Calculated properties

In₄GaN₅ [I4̄], +2.4% biaxial strain in the (001) plane by r2SCAN+D4 (remark: doubtful: so small a gap may close between the k-points) => calculated energy gap 0.0 eV; vs experiment: Ga0.2In0.8N (alloy, P63mc): band gap 0.98 eV (film, 10 K, photoluminescence)
Mg7SiN6 [Ibam] by DFT (r2SCAN) => F_vib(50 K) 77 meV/atom, F_vib(100 K) 76 meV/atom, F_vib(200 K) 71 meV/atom, F_vib(298 K) 59 meV/atom, F_vib(600 K) -12 meV/atom, F_vib(1000 K) -160 meV/atom
Y₂Si [I4/mcm] by DFT (LDA) => calculated energy gap 0.0 eV
CuIr₂O₆ [P4₂/mnm] by r2SCAN+U => Vzz at the Cu nucleus 15.4 ×10²¹ V/m², Cu quadrupolar asymmetry parameter ηQ 0.08, magnitude of e²qQ/h at the Cu site 82.1 MHz, maximum copper nuclear quadrupole resonance (NQR) frequency 41.1 MHz
cubic Mg₂Ge by phonons at Γ and the response to a field (r2SCAN) => DC dielectric constant specified in the AMSET settings 19.6, effective polar optical phonon energy ħω_po 33 meV
C₃₂H₂₀CrF₁₀O₄P₂ [P1̄] by r2SCAN+rVV10 => nearest-neighbour H–C distance 1.08 Å, nearest-neighbour C–O distance 1.15 Å, nearest-neighbour C–F distance 1.33 Å, shortest C–C bond length 1.39 Å, nearest-neighbour C–P distance 1.82 Å, nearest-neighbour Cr–C distance 1.87 Å
Ga₄GeSb₂S [I4̄2m] by r2SCAN+rVV10 => highest principal lattice thermal conductivity (LTC) at 300 K from an r2SCAN phonon BTE calculation 8.91 W/m-K
BaAg₂GeSSe₃ [P1] by evGW0@r2SCAN => calculated smallest direct gap 1.668 eV
C₆H₁₀CuN₂O₆S [P1̄] by r2SCAN+rVV10 => calculated Eg (direct) 1.51 eV
Mg₂SnGeO₆ [C2/m], 1 + 1 superlattice by rigid-ion Morse (force field) => mean atomic volume 10 Å^3/atom
Ni4CuAl3 [P4/mmm], neutral Cu vacancy, 32-atom cell, from the pure elements by DFT (r2SCAN) => energy of formation 1.3 eV
HgZnS₂ [P4̄m2], S-on-Hg antisite defect, in the growth that favours it most by r2SCAN with HSE06 band edges => energy of defect formation with the Fermi level at the gap centre 1.51 eV
Sr2Pt3Zn5 [Ibam] by DFT (r2SCAN) => Vzz at the Sr nucleus 2.34 ×10²¹ V/m², Sr quadrupolar asymmetry parameter ηQ 0.27, magnitude of e²qQ/h at the Sr site 17.3 MHz, maximum strontium nuclear quadrupole resonance (NQR) frequency 2.86 MHz
(010)-oriented Ca₂BiCrO₆ surface [Cmc2₁] by HSE06, as a correction to r2SCAN+rVV10 (remark: about 0.9 eV less on a face of like energy) => surface HSE06 ionization potential 5.28 eV, HSE06 electron affinity of the most stable surface 2.83 eV
MgGaTlSe2Te2 [C2], +3% shear strain between [001] and [010] by PET-MAD-S 1.6 (machine-learned potential) => wavenumber of the lowest-lying optical phonon at the Brillouin zone centre (negative if imaginary) 54.70 cm^-1
NaCaHgF6 [P42nm] by DFT (r2SCAN) => magnitude of e²qQ/h at the Ca site 3.09 MHz, maximum calcium nuclear quadrupole resonance (NQR) frequency 0.624 MHz
Ba₃MoO₆ [C2/m] by DFT (PBEsol) => hole effective mass mh* harmonically averaged over directions 1.772 m_e, Hill-averaged shear modulus GH 21.70 GPa, VRH Young's modulus 60.64 GPa, Poisson's ratio (Hill) 0.397, aggregate compressional wave velocity VP 4.570 km s⁻¹
Sr₂YPdO₆ [Fm3̄m] by DFT (r2SCAN) => maximum oxygen nuclear quadrupole resonance (NQR) frequency 1.66 MHz
ScAu₅ [C2/m] by DFT (r2SCAN) (remark: metallic, and in good metals electrons carry most of the heat) => bulk-to-shear modulus ratio 5.25, compressional wave velocity 3.27 km s⁻¹, transverse sound velocity 1.28 km s⁻¹, Debye-averaged speed of sound 1.45 km s⁻¹, T_Debye 165 K, minimum lattice thermal conductivity κ_min 0.47 W/m-K
TlMnScBr₆ [P3̄1c] by hybrid DFT (HSE06) => calculated Eg (direct) 3.76 eV, calculated band gap including spin-orbit coupling 3.60 eV
Sc₃SBr₇ [P3m1] by r2SCAN+rVV10 => mean atomic volume 28 Å^3/atom
Ba2Sr5Bi3O2 [I4/mmm] by r2SCAN+rVV10 => N(EF) 0.35 per eV per atom
ReSi₂O₃(PO₄)₃ [P1̄] by r2SCAN shifted to the HSE06 gap => absorption threshold for vertical transitions at α = 1 μm⁻¹ 3.80 eV, calculated absorption onset energy minus bandgap 0.06 eV, absorption threshold for vertical transitions at α = 10 μm⁻¹ 4.61 eV, optical absorption coefficient for vertical transitions at a wavelength of 589 nm 0.00 per μm, maximum theoretical PV efficiency for a 0.5-micrometer-thick absorber (direct absorption only) 0.2 %
Hf₂SnS₅Se [Cm], sheet, 1 layer by PET-OMat-S+D3(BJ) (machine-learned potential) => cleavage energy Ecl 0.4 J m⁻²
(100)-oriented Ca₃N₂ surface [C2/m], 4.9 Å film by DFT (r2SCAN) => surface ionization potential 2.5 eV
cryolite-type Na₃ScF₆ by DFT (r2SCAN) => number of 3d electrons per scandium atom in filled states 1.0, occupied Sc 3d band centre relative to the VBM -1.60 eV, number of 2p electrons per fluorine atom in filled states 5.7, occupied F 2p band centre relative to the VBM -0.86 eV
BiMgO₃ [P2₁/c] by DFT (r2SCAN) => calculated minimum direct band gap with spin-orbit coupling 1.95 eV
a-O₆₆.₆₇Hf₁₆.₆₇Si₁₆.₆₇, La dopant on a Hf site, mean over sites, Fermi level at the valence band's top, against double hcp La and hcp Hf by DFT (r2SCAN) (remark: the same calculation in HSE06 failed its lab check; a learned potential made the glass) => defect formation enthalpy in charge state 0 2.47 eV, defect formation enthalpy in charge state -1 3.23 eV
La2Ni3Si6 [Cmmm] by DFT (r2SCAN) => formation enthalpy -0.7 eV/atom
Mn₃RhS₆ [R3̄] by DFT (r2SCAN) => avg. Bader charge (Mn) 1.31 e, avg. Bader charge (Rh) 0.59 e, avg. Bader charge (S) -0.75 e
HgMoCl6 [P-1] by hybrid DFT (HSE06) => calculated Eg (direct) 1.76 eV
Fr₂AmB₂O₇ [C2/c] by DFT (r2SCAN) => magnetic moment 0.2 μB per atom